| Crystal | Space group | System | Theory | Remark | Result | expt. |
|---|---|---|---|---|---|---|
| Ba$_{3}$PtO$_{4}$ | I4/mmm | - | r²SCAN | - | m*$_{DOS}$ (electrons) 3.0 m_0; N$_{C}$ (300 K) 1.3e+20 cm⁻³; energy separation to the next conduction band 0.80 eV; effective mass of holes 4.6 m_0; hole DOS mass m$_{dh}$ 12 m_0; effective DOS N$_{v}$ (T = 300 K) 9.8e+20 cm⁻³ | - |
| Ge3TeSe2 | P3m1 | - | HSE06 | - | calculated minimum direct band gap 0.77 eV; calculated band-gap energy (incl. SOC) 0.69 eV | - |
| Sc$_{3}$As$_{2}$S | P-3m1 | under biaxial strain of +3.6% in the (0001) plane, other dimensions fixed | HSE06 | - | calculated band gap 0.00 eV | - |
| LiSr$_{4}$B$_{3}$N$_{6}$ | Im-3m | - | PBEsol | - | lowest zone-center optical phonon frequency (negative if imaginary) 51.65 cm^-1 | - |
| tetragonal iron disilicide (100) | - | terminated by half a plane of Si, with Fe beneath | r²SCAN | - | work function 4.46 eV | FeSi2 (Cmce): work function = 4.7 eV (film, ultraviolet photoelectron spectroscopy) |
| Mg$_{5}$Zn$_{4}$Ga | P4/mmm | - | r²SCAN | - | ρ × λ (worst axis) 10.0 ×10⁻¹⁶ Ω m² | - |
| Mg$_{2}$AgAu$_{2}$ | C2/m | - | r²SCAN | - | density of states at the Fermi level 0.26 per eV per atom | - |
| sodium hydroxide (110) | P2$_{1}$/m | H-terminated, with NaO beneath, from the bulk band edges | r2SCAN+rVV10 | - | VBM depth below vacuum 4.08 eV | - |
| Fm-3m TaN (100)/Imma MgB$_{7}$ (010) stack | - | - | r2SCAN+rVV10 with HSE06 band edges | this method failed a lab check: a barrier's change between two metals on one substrate | barrier height Φ$_{Bn}$ 1.35 eV; barrier height Φ$_{Bp}$ 0.81 eV | - |
| Tm$_{2}$Cu(SO$_{4}$)$_{2}$(TeO$_{3}$)$_{2}$ | P-1 | - | r2SCAN+U | - | molecular-field ordering temperature without the contribution of the 4f moments 6.4 K; θ$_{CW}$ without 4f moments -6.4 K; energy width of the spin-wave spectrum 3.3 meV; speed of the fastest magnons 2.6 km/s; lowest spin-wave speed c$_{min}$ 0.08 km/s | - |
| Ca2Ni3IrGa4 | P-4m2 | - | r²SCAN | metallic, and in good metals electrons carry most of the heat | bulk modulus divided by modulus of rigidity 3.21; compressional wave velocity 4.54 km/s; transverse speed of sound 2.13 km/s; Debye sound velocity v$_{D}$ 2.40 km/s; θ$_{Debye}$ 279 K; lower limit of lattice thermal conductivity 0.75 W/(m·K) | - |
| La$_{3}$Ni$_{8}$Sn | R3m | - | r²SCAN | - | La 5d partial density of states at the Fermi level per eV per La atom 0.48; La 4f partial density of states at the Fermi level per eV per La atom 0.073; Ni 3d partial density of states at the Fermi level per eV per Ni atom 0.62; Sn 5s partial density of states at the Fermi level per eV per Sn atom 0.039; Sn 5p partial density of states at the Fermi level per eV per Sn atom 0.75 | - |
| Ba$_{3}$HfF$_{10}$ | Cmcm | point defect S$_{F}$, 8g position, fractional coordinates 0.16, 0.6, 0.25, growth environment where the defect forms most readily | r2SCAN with HSE06 band edges | further charges may be stable | formation energy (E$_{F}$ = E$_{g}$/2) 2.17 eV | - |
| ZrVC | P21/m | on the lattice of NbVC | GAM | - | electronic DOS in a window of about ±0.2 eV centered on the Fermi energy 0.769 states/eV per atom | - |
| NaAg$_{3}$O$_{2}$ (011) | Ibam | terminated by half a plane of Na, with O beneath, from the bulk band edges | r²SCAN | - | VBM depth below vacuum 4.00 eV | - |
| Mg$_{2}$HgZnTe$_{4}$ | I-4 | - | r2SCAN+rVV10 | - | orientation-averaged dn/dp -3.92 10⁻³ per GPa; maximum stress-optic constant C 36.94 per TPa; maximum M$_{2}$ (longitudinal acoustic mode) 11.61 10⁻¹⁵ s³/kg; maximum Brillouin figure of merit n⁷p²/(ρv) 20.4 10⁻⁹ m² s/kg | - |
| ZrTaRu$_{2}$ | Fm-3m | 99Ru Mössbauer spectroscopy | r²SCAN | - | Ru IS vs. Ru metal -0.05 mm/s; Ru Mössbauer quadrupole coupling constant e²qQ 0.00 mm/s | - |
| Mg$_{3}$Mo$_{2}$Al$_{18}$ (100) | Fd-3m | terminated by Mg (out of MgAl$_{4}$), with 4 Al beneath | r²SCAN | - | work function 4.19 eV | - |
| CaCu$_{4}$Au | F-43m | - | r²SCAN | - | bare intraband plasma frequency ħω_p 5.30 eV; lowest bulk plasmon energy 9.17 eV; quasi-static Q$_{LSPR}$ (−ε$_{1}$/ε$_{2}$) at 633 nm 0.46; solar absorptance α$_{s}$ (opaque) 33 %; light transmittance τ$_{v}$ of a 10 nm layer 32 %; average interband dielectric loss factor ε″ over the 800–2500 nm band 37 | - |
| Pb2VO2(SeO3)2Cl | P21 | - | rev-vdW-DF2 | - | ΔH$_{f}$ -1.45 eV per atom | - |
| Y2Mg2In | Cmmm | - | r²SCAN | - | magnetization 0.14 T; spin polarisation at the Fermi level 9 % | - |
| AgCu$_{2}$O$_{2}$(SO$_{4}$)$_{2}$ | C2/m | - | r²SCAN | - | Ag 4d electron count per atom (filled states) 9.9; barycentre of the filled part of the Ag 4d band referenced to the Fermi energy -1.03 eV; Cu 3d electron count per atom (filled states) 9.0; barycentre of the filled part of the Cu 3d band referenced to the Fermi energy -3.37 eV; S 3p electron count per atom (filled states) 1.2; barycentre of the filled part of the S 3p band referenced to the Fermi energy -7.03 eV | - |
| La$_{4}$InSb$_{2}$ | I-42d | - | r2SCAN+rVV10 | - | net μ$_{spin}$ (SOC) 0.63 μB per formula unit | - |
| HfZrCdC | Amm2 | superlattice with a 1 + 1 repeat | r²SCAN | - | ΔH$_{f}$ -0.70 eV per atom | - |
| C15 CaPt$_{2}$ | Fd-3m | - | PBEsol+SOC | - | ħΩ_p 4.2 eV; Fermi-surface rms of the electron group velocity 0.39 ×10⁶ m/s; DOS at E$_{F}$ summed over both spin channels 0.80 per eV per atom; dimensionless electron–phonon coupling (EPC) strength λ 0.47; electron-phonon coupling parameter for transport 0.49; energy below which phonons contribute 50% of the transport coupling constant λ$_{tr}$ 10 meV | - |
| SiGe | R-3m | under biaxial strain of +1.5% in the (0001) plane, other dimensions fixed | PBEsol | - | calculated band gap 0.27 eV | Si0.5Ge0.5 (alloy, amorphous): optical gap = 1.45 eV (film, hydrogenated a-Si,Ge:H, about 50 at.% Ge, glow discharge, Tauc plot) |
| CdZn$_{2}$Se$_{3}$ | P2$_{1}$/m | isolated sheet, 1 layer thick | PET-OMAD-S+D3(BJ) (machine-learned potential) | - | cleaving energy 0.62 J/m^2 | - |
| paralstonite barium calcium carbonate | - | - | r²SCAN | - | 1D u$_{rms}$(Ba) at 0 K 0.037 angstrom; 1D u$_{rms}$(Ca) at 0 K 0.049 angstrom; 1D u$_{rms}$(C) at 0 K 0.053 angstrom; 1D u$_{rms}$(O) at 0 K 0.065 angstrom | - |
| TaWIr2 | Pmma | - | r²SCAN | - | single-crystal elastic constant C11 444 GPa; single-crystal elastic constant C12 221 GPa; single-crystal elastic constant C13 294 GPa; single-crystal elastic constant C22 571 GPa; single-crystal elastic constant C23 203 GPa; single-crystal elastic constant C33 450 GPa | - |
| wurtzite aluminum nitride | P6$_{3}$mc | point defect Co$_{Al}$ | HSE06 | - | PL band width W(300 K) for electron capture by the 0 state 0.59 eV | - |
| Cs$_{2}$SrPuO$_{6}$ | Fm-3m | - | r²SCAN | without LO-TO splitting | highest-frequency Γ mode without LO–TO splitting 715 cm^-1 | - |
| KLiPuCl$_{5}$ | C2/c | - | r2SCAN+rVV10 | - | m*$_{DOS}$ (electrons) 13 m_0; N$_{C}$ (300 K) 1.2e+21 cm⁻³; energy difference from the first conduction band to the next with the same spin 0.00 eV; energy offset to the CBM of the other spin channel 1.61 eV; hole DOS mass m$_{dh}$ 26 m_0; effective DOS N$_{v}$ (T = 300 K) 3.4e+21 cm⁻³ | - |